{"compound": "SrAs2S4", "space_group": "P1", "method": "evGW0@r2SCAN", "calculated electronic band gap [eV]": 2.73}
{"compound": "ordered ZnTe0.2Se0.8", "space_group": "I-4m2", "system": "Se-on-Te antisite defect, in the growth that favours it most", "method": "r2SCAN with HSE06 band edges", "remark": "Its formation energy is below zero at every Fermi level, so either the crystal takes up this defect in bulk, or a competing phase that would limit it isn't listed", "E_form (E_F at midgap) [eV]": -0.14}
{"compound": "Sr2FeSbO6", "space_group": "P2_1/c", "method": "r2SCAN+U", "volume per atom [Å³ per atom]": 12.5}
{"compound": "junction between AlSb0.875As0.125 and gallium antimonide, strained to InAs (110)", "method": "HSE06 with spin–orbit coupling", "conduction band discontinuity ΔE_c (positive if higher in GaSb) [eV]": -0.337, "valence band discontinuity ΔE_v (positive if higher in AlSb0.875As0.125) [eV]": -0.531, "calculated band gap E_g of AlSb0.875As0.125 [eV]": 1.487, "calculated band gap E_g of GaSb [eV]": 0.619}
{"compound": "Si", "system": "vacancy-assisted diffusion of substitutional O on Si sites, q=0, unpaired electrons: 2", "method": "DFT-HSE06", "remark": "If the spin changes on the way, to 0 unpaired electrons, the barrier in r2SCAN could be as low as 1.97 eV; If the spin changes on the way, to 0 unpaired electrons, the barrier in HSE06 could be as low as 2.16 eV; In r2SCAN, in the smaller cell, this record's own spin lies at only 1.89 eV at the highest saddle of the path with 0 unpaired electrons", "migration barrier for 3D percolation [eV]": 2.44, "highest solute-jump saddle-point energy E_sp [eV]": 1.90}
{"compound": "BaTeO3", "space_group": "P2_1/m", "method": "HISS", "calculated minimum direct band gap [eV]": 4.326, "experimental value": "smallest direct gap = 3.8 eV (powder, diffuse reflectance)"}
{"compound": "Nb4AsP3", "space_group": "Cm", "method": "DFT-HSE06", "calculated electronic band gap [eV]": 0.00}
{"compound": "CoIn2NpO8", "space_group": "C2/m", "method": "r2SCAN+U", "formation energy relative to the convex hull [meV per atom]": 120, "crystallographic density D_x [g/cm3]": 7.13}
{"compound": "spinel ZnIn2S4", "system": "S-on-Zn antisite defect, in the growth that favours it most", "method": "r2SCAN with HSE06 band edges", "remark": "further charges may be stable", "defect formation energy at the valence band maximum (q = +2) [eV]": 0.11, "defect formation energy at the valence band maximum (q = +1) [eV]": 0.78, "defect formation energy at the valence band maximum (q = 0) [eV]": 1.65, "defect formation energy at the valence band maximum (q = -1) [eV]": 3.23, "defect formation energy at the valence band maximum (q = -2) [eV]": 5.18}
{"compound": "VW2B4", "space_group": "Immm", "method": "DFT-r2SCAN", "magnetic moment [Bohr magnetons per atom]": 0.00}
{"compound": "SrLaZn10 (011)", "space_group": "Pmmm", "system": "half a plane of Zn termination above 4 Zn", "method": "DFT-r2SCAN", "E_vac − E_F [eV]": 4.23}
{"compound": "Mg6ZrO8", "space_group": "Fm-3m", "system": "Zr-site Co", "method": "r2SCAN with HSE06 band edges", "remark": "The perfect crystal gains by a distortion that a defect or a carrier set off in another calculation, so it is probably unstable at 0 K, and these numbers are for the undistorted form; Its formation energy is below zero at every Fermi level, so either the crystal takes up this defect in bulk, or a competing phase that would limit it isn't listed", "no-phonon line energy for electron trapping by the defect in charge state 0 [eV]": 3.70, "d_FC (electron capture, initial charge state 0) [eV]": 0.88, "mean phonon energy ħω for electron capture at q = 0 [meV]": 75, "lower bound to the Huang-Rhys S factor for electron capture at a centre in charge state 0": 11.8, "classical NMP barrier (e⁻ capture, initial charge state 0) [eV]": 2.25, "luminescence peak if a centre of charge 0 captures an electron radiatively [eV]": 2.82}